First-principles data

- HfTeSe [C2/m]: r2SCAN+rVV10 elastic constant C<sub>46</sub> -12.3 GPa
- In6 Mo1 O12 [R-3, #148], n-type carriers: r2SCAN+SOC Seebeck coefficient at 300 K and a carrier concentration of 1e+18 cm⁻³ -729 uV/K, Seebeck coefficient at 300 K and a carrier concentration of 1e+19 cm⁻³ -531 uV/K, Seebeck coefficient at 300 K and a carrier concentration of 1e+20 cm⁻³ -334 uV/K, Seebeck coefficient at 300 K and a carrier concentration of 1e+21 cm⁻³ -145 uV/K
- S1 Se2 [P2<sub>1</sub>, #4], n-type carriers: r2SCAN+SOC Seebeck coefficient at 600 K and a carrier concentration of 1e+18 cm⁻³ -708 uV/K, Seebeck coefficient at 600 K and a carrier concentration of 1e+19 cm⁻³ -510 uV/K, Seebeck coefficient at 600 K and a carrier concentration of 1e+20 cm⁻³ -316 uV/K, Seebeck coefficient at 600 K and a carrier concentration of 1e+21 cm⁻³ -143 uV/K
- Ti1 W7 [Im-3m, #229]: r2SCAN zero-point volume expansion 0.19 % of volume, mean atomic volume V<sub>at</sub> (T = 300 K) 15.89 A^3/atom, ρ(300 K) 17.43 g cm⁻³, bulk modulus K<sub>0</sub> in the static approximation 291 GPa, bulk modulus at 0 K 289 GPa, bulk modulus at 300 K 286 GPa
- As4 Hf2 Pd4 Zr1 [Pm, #6]: r2SCAN hafnium 5d density of states at the Fermi energy per eV per hafnium atom 0.13, zirconium 4d density of states at the Fermi energy per eV per zirconium atom 0.20, palladium 4d density of states at the Fermi energy per eV per palladium atom 0.057, arsenic 4s density of states at the Fermi energy per eV per arsenic atom 0.004, arsenic 4p density of states at the Fermi energy per eV per arsenic atom 0.058
- Ca2 I1 Sb1 [R-3m, #166]: HSE06 calculated minimum direct energy gap 2.17 eV
- Co1 Cr1 Mg1 S4 [Imma, #74]: r2SCAN mean Cr spin magnetic moment including the spin polarization it induces 3 μ_B
- monoclinic TaS<sub>3</sub> [P2<sub>1</sub>/m, #11]: r2SCAN+rVV10 NN S–S separation 2.08 Å, Ta–S nearest-neighbor distance 2.47 Å
- Bi1 La4 Se2 Si1 [P2/m, #10]: r2SCAN+rVV10 elastic constant C<sub>46</sub> 19.9 GPa
- L21 Ni<sub>2</sub>MnIn: revTPSS cell volume per atom 13.2 A^3/atom [measured: volume 13.96 Å³/atom (diffraction)]
- Ag1 Pt2 Sn3 Tm1 Zr2 [P3m1, #156], carriers: holes: PBEsol, with the gap widened to HSE06's (remark: 4f levels left out) electronic dielectric constant with a scissor shift to the HSE06 band gap 17.9, static dielectric constant ε<sub>0</sub> with a scissor correction to the HSE06 gap 21.2
- C1 Mn1 Y2 Zn1 [P4/mmm, #123]: r2SCAN interband imaginary permittivity ε″ at 3 eV 11, interband imaginary permittivity ε″ at 5 eV 5.1
- Al2 Bi3 Ga3 Sb2 [C2, #5], +1.6% biaxial strain parallel to (001): PBEsol cell volume per atom 31.1 A^3/atom
- Zn6Te5S [Cm], -1% biaxial strain in the (001) plane: PET-MAD-S 1.6+D3(BJ) (machine-learned potential) lowest zone-center optical phonon frequency (negative if imaginary) 43.12 cm-1
- Al4GaNAs4 [I-4]: r2SCAN (remark: without LO-TO splitting) ω<sub>max</sub>(Γ) 575 cm-1
- Ag2 Ni1 O3 [P-3m1, #164]: r2SCAN+U bulk modulus B<sub>0</sub> 159 GPa
- Fe1 Li2 O4 Si1 [Pmn2<sub>1</sub>, #31], T = 300 K: r2SCAN+U κ<sub>L</sub> 9.9 W m-1 K-1, κ<sub>L</sub> (isotopically pure) 10 W m-1 K-1, lattice thermal conductivity at a crystallite size of 100 nm 5.9 W m-1 K-1, lattice thermal diffusivity (D<sub>lat</sub>) 3.6 mm²/s, volumetric heat capacity at constant volume 2.76 MJ/(m³ K), heat-capacity-weighted anharmonic linewidth (% of frequency) 1.4
- C1 Ge1 Nb1 V1 [P-3m1, #164]: r2SCAN reflectivity at 450 nm 46 %, reflectivity at 550 nm 49 %, reflectivity at 633 nm 53 %, reflectivity at 650 nm 53 %
- monoclinic Cu<sub>2</sub>SiSe<sub>3</sub>(010) on top of SiC(110) [F-43m]: r2SCAN+rVV10 with HSE06 band edges E<sub>v</sub>(Cu<sub>2</sub>SiSe<sub>3</sub>) - E<sub>v</sub>(SiC) 1.05 eV, E<sub>c</sub>(Cu<sub>2</sub>SiSe<sub>3</sub>) - E<sub>c</sub>(SiC) 0.235 eV
- Br2 Cl2 O1 Rb1 V1 [C2, #5]: r2SCAN cell volume per atom 28.4 A^3/atom
- As1 N2 Si1 Ti4 [P-6m2, #187]: PET-OMat-S (machine-learned potential) cell volume per atom 12.7 A^3/atom
- Br5 Cs2 I1 Mo1 [I4mm, #107], -2.25% biaxial strain in (001), no Poisson relaxation: PBEsol+DMFT largest local d moment surviving at long times in the paramagnet 1.885 μ_B, instantaneous d-shell moment (maximum over sites) 2.349 μ_B, quasiparticle mass renormalisation 3.080
- Ag2 Cd1 S2 Se2 Si1 [C2, #5]: r2SCAN largest electro-optic tensor element r<sub>ij</sub> 3.58 pm/V, maximum electro-optic figure of merit n³r 60.1 pm/V, max. EO figure of merit n³r/ε<sub>r</sub> (ε<sub>r</sub> parallel to the field) 6.12 pm/V
- orthorhombic BaSi<sub>2</sub>, holes: r2SCAN+SOC (remark: The undoped crystal's own electrons and holes change the coefficient by 10 μV/K or more up to 10¹⁸ per cm³ at 900 K, and the second set's often at heavier doping and lower temperature too. Those values hang on the gap, and on giving electrons and holes the same relaxation time. r2SCAN usually makes a gap too narrow. HSE06 gives these bands a gap of 1.28 eV) peak τ-scaled power factor σS²/τ at 300 K 5.9 ×10¹⁰ W/(m K² s), peak τ-scaled power factor σS²/τ at 600 K 14 ×10¹⁰ W/(m K² s), peak τ-scaled power factor σS²/τ at 900 K 18 ×10¹⁰ W/(m K² s)
- Ge6 Os7 Sc4 [Im-3m, #229], Mg-for-Sc substitution (MgSc), sublattice concentration 1/8: MACE-MPA-0 (machine-learned potential) substitutional energy 1.76 eV
- Bi1 F5 [I4/m, #87], Hf-for-Bi substitution (HfBi): r2SCAN+rVV10 with HSE06 band edges (0/+) CTL above the VBM 0.99 eV, (0/+) CTL below the CBM 3.12 eV, (−/0) CTL above the VBM 2.75 eV, (−/0) CTL below the CBM 1.36 eV
- As1 Au1 Eu1 [P6<sub>3</sub>/mmc, #194]: r2SCAN bulk modulus B<sub>0</sub> 67 GPa
- Ag1 Cd2 Ga1 Se4 [I-42m, #121], Li-for-Cd substitution (LiCd): r2SCAN+rVV10 with HSE06 band edges (−/0) CTL above the VBM 0.07 eV, (−/0) CTL below the CBM 1.38 eV
- Fe3 Ni13 [Amm2, #38]: r2SCAN iron 3d density of states at the Fermi energy per eV per iron atom 0.44, nickel 3d density of states at the Fermi energy per eV per nickel atom 0.92
- MnNiRh4Ga2 [P4/mmm]: r2SCAN cell volume per atom 13.3 A^3/atom
- Cd3 Pb1 S4 [Cm, #8]: WC calculated bandgap energy 1.24 eV
- Al8 Fe4 Gd1 [I4/mmm, #139], (101) facet, terminated by Al over Al and Fe<sub>2</sub>Al<sub>2</sub> and, on the other side, terminated by GdFe<sub>2</sub>Al<sub>2</sub> over Al: r2SCAN average surface energy 1.84 J/m², average isotropic surface stress (positive = tensile) 0.6 N/m